Calculations on SrAlON [Pca2_1, no. 29] with r2SCAN meta-GGA yield an electron mass (along a) of 0.34 m_e, an electron mass (along c) of 0.40 m_e and an electron mass (along b) of 0.42 m_e.
Calculations on BaTbAgTe3 [Cmcm, no. 63] with r²SCAN+rVV10 yield an isochoric specific heat at 298 K of 0.187 J/(g K).
With rVV10, we obtain for ordered VS1.5Se0.5 [Pm, no. 6] a lowest optical phonon at the zone centre (negative if imaginary) of 103.2 cm⁻¹.
Calculations on holes in the valence band of AgCu2PSe4 [I-42m, no. 121] with HSE06 + spin-orbit coupling yield a Seebeck coefficient at 900 K (doping 1e+18 per cm³) of 716 μV/K, a Seebeck coefficient at 900 K (doping 1e+19 per cm³) of 520 μV/K, a Seebeck coefficient at 900 K (doping 1e+20 per cm³) of 331 μV/K and a Seebeck coefficient at 900 K (doping 1e+21 per cm³) of 167 μV/K.
Calculations on ScSi/O-terminated diamond(111) with r²SCAN with HSE06 band edges (remark: this method failed its lab check) yield an electron barrier of 2.87 eV and a hole barrier of 2.43 eV.
With r²SCAN+rVV10, we obtain for Cs4KTl3Br8 [R-3m, no. 166] a mean Bader charge (Cs) of 0.83 e, a mean Bader charge (K) of 0.85 e, a mean Bader charge (Tl) of 0.67 e and a mean Bader charge (Br) of -0.77 e.
With r2SCAN meta-GGA, we obtain for Ag7In2Ga2 [C2/m, no. 12] a states at the Fermi level of 0.30 per eV per atom.
With r2SCAN meta-GGA, we obtain for Nb6V3Ni3C2 [Imm2, no. 44] a states at the Fermi level per eV per atom of its element (Nb 4d) of 0.61, a states at the Fermi level per eV per atom of its element (V 3d) of 0.72, a states at the Fermi level per eV per atom of its element (Ni 3d) of 0.56 and a states at the Fermi level per eV per atom of its element (C 2p) of 0.067.
Calculations on CsCuUTe3 [Cmcm, no. 63] with HSE06 hybrid DFT yield a calculated band gap of 1.60 eV.
With r2SCAN meta-GGA, we obtain for an amorphous SiO2–HfO2 dielectric stack incorporating a layer of Dy–Mg–O with cation fractions of 50% Dy and 50% Mg (remark: a learned potential made the glass) a threshold shift of -0.388 V, an added thickness of 2.02 Å and an energy per cation from its crystalline oxide of 0.028 eV.
Calculations on interstitial F in ZnGa [Cmcm] with r2SCAN meta-GGA yield a binding energy of one added F atom of 2.28 eV, a volume that one added F atom takes up of 19.6 Å³ and a change of the cell's net moment with one F atom added of 0.00 μB.
Calculations on YNi2Pt3 [P6/mmm, no. 191] with r2SCAN meta-GGA yield a resistivity times mean free path along worst axis of 11.7 ×10⁻¹⁶ Ω m².
With r2SCAN meta-GGA, we obtain for Mg2Pd2Sn [P4/mbm] a nearest neighbours (Mg–Pd) of 2.70 Å and a nearest neighbours (Pd–Sn) of 2.81 Å.
With r2SCAN meta-GGA, we obtain for Ba6Rh2PtAg [R3, no. 146] a bulk modulus of 25 GPa.
Calculations on MgVS2 [R-3m, no. 166] (temperature: 300, grain: 20, mass of: V, mass: 24.3) with Boltzmann equation in r²SCAN+rVV10, with V's mass set to 24.3 yield a mean width of the phonons, as a share of their frequency, at 300 K by the Boltzmann equation in r2SCAN, with one element's mass changed of 1.02 %, a share of the lattice thermal conductivity that is tunnelling between modes at 300 K by the Boltzmann equation in r2SCAN, with one element's mass changed of 1.68 %, a share of the heat-carrying phonons' scattering that is by four-phonon collisions at 300 K by the Boltzmann equation in r2SCAN, with one element's mass changed of 20.4 % and a free path beyond which half of the heat is carried at 300 K by the Boltzmann equation in r2SCAN, with one element's mass changed of 17.3 nm.
With r²SCAN+rVV10 shifted to the HSE06 gap, we obtain for Rb2Sc2US6 [C2/m, no. 12] a refractive index at long wavelengths of 2.14, an electronic permittivity of 4.57, a refractive index at 589 nm of 2.23, a birefringence at long wavelengths of 0.186, a birefringence at 589 nm of 0.246 and an onset of direct absorption at 1 per μm of 2.66 eV.
With DFT (PBEsol), we obtain for LiTlCl2 [Cmcm, no. 63] (under biaxial strain of +3% in the (010) plane) a lowest optical phonon at the zone centre (negative if imaginary) of -33.83 cm⁻¹, a mean electronic relative permittivity of 3.711 and a long-wavelength refractive index (mean over directions) of 1.927.
Calculations on SnSi5C6 [P31m] with DFT (PBEsol) yield a hole mass (harmonic mean over directions) of 0.671 m_e, a shear modulus (Hill average) of 161.6 GPa, a Young's modulus (Hill average) of 384.2 GPa, an elastic constant C11 of 447.8 GPa and an elastic constant C12 of 108.0 GPa.
With r2SCAN meta-GGA, we obtain for CrMnFe2 [P4mm] a colour CIELAB (L*) of 79, a colour CIELAB (a*) of 1, a colour CIELAB (b*) of 3 and a colour CIELAB (C*) of 3.
With r²SCAN+rVV10, we obtain for rhombohedral antimony selenide a volume of 27.2 Å³/atom. In experiments on Sb2Se3 (Pnma), the volume is 27.09 Å³/atom (diffraction).
With SCAN+rVV10, we obtain for hafnium disulfide [Pbca, no. 61] a calculated band gap of 1.53 eV. In the lab, HfS2 (P-3m1) shows a band gap of 1.9 eV.
With HSE06 hybrid DFT, we obtain for Y3ScAl4 [Im-3m, no. 229] a calculated band gap of 0.00 eV.
Calculations on W3Ta2C5 [P-6m2, no. 187] with r²SCAN+SOC yield a formation energy of -0.25 eV/atom.
With r²SCAN+rVV10, we obtain for CsH2F [Pmmn, no. 59] an electrons per atom (filled shells, Cs 5p) of 5.9, a band centre from the valence band top (filled shells, Cs 5p) of -5.56 eV, an electrons per atom (filled shells, H 1s) of 1.0, a band centre from the valence band top (filled shells, H 1s) of -5.16 eV, an electrons per atom (filled shells, F 2p) of 5.9 and a band centre from the valence band top (filled shells, F 2p) of -0.55 eV.
With r2SCAN meta-GGA, we obtain for ScNbMnAl3 [P6_3mc, no. 186] a magnetic moment of 0.00 μB/atom.
With HSE06 hybrid DFT, we obtain for Cs2MnBr4 [I4/mmm] (remark: not the ground state) a calculated band gap of 3.72 eV.
Calculations on AlB2-type YB2 [P6/mmm] with r2SCAN meta-GGA yield a nearest neighbours (B–B) of 1.90 Å and a nearest neighbours (Y–B) of 2.71 Å.
Calculations on a 2D form of PtSSe [Cm, no. 8] (2L) with r²SCAN+D3(BJ) yield a cleavage energy of 0.45 J/m2.
With r²SCAN+U, we obtain for Cu3HgMnAsO6 [C2, no. 5] a volume of 12.8 Å³/atom.
Calculations on MgReF6 [R-3, no. 148] with r2SCAN meta-GGA yield a hole mass (in the ab plane) of 16 m_e and a hole mass (along c) of 8.6 m_e.
Calculations on GeO2 [Ima2] with r2SCAN meta-GGA yield a distance to the next valence band of 0.00 eV.
With r2SCAN meta-GGA, we obtain for BaSrPtO3 [C2/m, no. 12] a bulk over shear modulus of 2.01, a longitudinal sound speed of 4.72 km/s, a transverse sound speed of 2.58 km/s, a mean sound speed of 2.88 km/s, a Debye temperature of 337 K and a minimum lattice thermal conductivity of 0.85 W/(m K).